DFT results

Crystal, Space group, Method, Remark, Lattice thermal conductivity in the c direction at 300 K [W m⁻¹ K⁻¹], experiment
tungstenite (WS2), "P63/mmc, no. 194", rVV10, doubtful: two programs disagree under rVV10, 3.340, "thermal conductivity 2.9 W/(m K) (along c, 295 K, frequency-domain thermoreflectance)"